Rb6TeO6 [R-3]
functional: r2SCAN shifted to the HSE06 gap
refractive index extrapolated to infinite wavelength: 1.74
high-frequency dielectric constant: 3.01
real refractive index (589 nm): 1.78
static electronic birefringence: 0.002
double refraction for 589 nm light: 0.002
Abbe no.: 22

SrLu2Te4 [Pnma]
functional: r²SCAN
compression modulus: 45 GPa

Pb4S2SeTe [I-4m2], at 0.5 GPa
functional: HSE06
volume per atom: 29.2 A^3/atom

Na2Tm2B2TeO10 [P2_1/c], at 300 K
functional: r²SCAN
frequency ω at which the normalized cumulative κ_L of 100 nm grains reaches 50%: 66 1/cm
frequency ω at which the normalized cumulative κ_L of 100 nm grains reaches 90%: 185 1/cm

BaNbP2O8 [C2/m]
functional: HSE06
G_H: 34.27 GPa
Young's modulus E in the Hill approximation: 87.59 GPa
isotropic Poisson ratio (VRH): 0.278
longitudinal sound velocity v_l (polycrystalline): 5.322 km/s
transverse sound velocity v_t of the polycrystalline aggregate: 2.952 km/s
Debye characteristic temperature from elastic data: 398.9 K

C3H14FGe2InN2O7 [P-1]
functional: r2SCAN+rVV10
electron effective mass m*: 0.69 m_e

HgCd2S3 [Cmc2_1]
functional: r2SCAN+rVV10 and r2SCAN
conduction-band Fröhlich electron–phonon coupling constant: 0.529
electron polaron binding energy E_p: 16 meV
effective mass of the electron polaron: 0.12 m_e
Fröhlich α (holes): 1.35
hole-polaron binding energy E_b: 40 meV
averaged LO-phonon energy E_LO: 29 meV

NaNbSeS [P6_3mc], at 300 K
functional: r²SCAN
median free path of the heat carriers: 31 nm
median v_g of heat-carrying phonons: 2.7 km/s
median lifetime of the phonons responsible for heat conduction: 11 ps

Sn3SeS5 [R3]
functional: SCAN+rVV10
ΔH_f: -0.48 eV per atom

Ba2InO3F [P4/nmm], p-type conduction
functional: HSE06 + spin-orbit coupling
thermopower at 900 K for a doping level of 1e+18 cm⁻³: 646 μV K⁻¹
thermopower at 900 K for a doping level of 1e+19 cm⁻³: 448 μV K⁻¹
thermopower at 900 K for a doping level of 1e+20 cm⁻³: 250 μV K⁻¹
thermopower at 900 K for a doping level of 1e+21 cm⁻³: 75 μV K⁻¹

Y2ScInN4 [P4/mmm], -1% biaxial strain in the (001) plane
functional: M06-2X
remark: doubtful
computed band-gap energy: 4.06 eV

Cs2PaPu2Se6 [C2/m]
functional: r2SCAN+rVV10
computed minimum vertical gap between the valence and conduction bands: 0.20 eV
computed fundamental gap including spin–orbit effects: 0.20 eV

CeCo4B4-type YRh4B4, point defect N_B, 1 in 16
functional: rev-vdW-DF2
average DOS within approximately ±0.4 eV of the Fermi level: 0.391 states/eV per atom

Li3Y3AgCuZn [P-6]
functional: PET-OMat-S (machine-learned potential)
compression modulus: 42 GPa

ThSbTe [P4/nmm]
functional: r2SCAN+rVV10
volume per atom: 29.9 A^3/atom

La2SiO5(010) with a CaF2(111) overlayer
functional: r2SCAN+rVV10 with HSE06 band edges
VBO (film − the substrate): -2.98 eV
CBO (film − the substrate): 0.27 eV

Zr4Co7Ge6 [Im-3m]
functional: r²SCAN
avg. Bader charge (Zr): 1.64 e
avg. Bader charge (Co): -0.41 e
avg. Bader charge (Ge): -0.61 e

Na2O [R-3m]
functional: SevenNet-0 (machine-learned potential)
compression modulus: 19 GPa
experiment: Na2O (Fm-3m): bulk modulus = 55.6 GPa (synchrotron powder X-ray diffraction in a diamond anvil cell)

Rb3YNb2O8 [P-3m1]
functional: HSE06
computed minimum vertical gap between the valence and conduction bands: 6.03 eV
computed fundamental gap including spin–orbit effects: 5.91 eV

Sr2GaUO6 [P2_1/c]
functional: r2SCAN+U
modulus of the gallium nuclear quadrupole coupling e²Qq/h: 1.07 MHz
highest-frequency Ga NQR line: 0.574 MHz

MgSb2 [I4_122]
functional: r²SCAN
compression modulus: 33 GPa

MgHg4SeTe4 [Imm2]
functional: PET-OMAD-S (machine-learned potential)
volume per atom: 33.2 A^3/atom

β-GaS [P6_3/mmc]
functional: r2SCAN + spin-orbit coupling
a-axis electrical conductivity per relaxation time σ/τ of the undoped material at 900 K: 6.6e-05 ×10¹⁸ per Ω m s
undoped electrical conductivity over relaxation time along the c axis at 900 K: 0.00013 ×10¹⁸ per Ω m s

Ba2Ni5Ga4 [Fmmm]
functional: r²SCAN
density of states at the Fermi level: 0.56 per eV per atom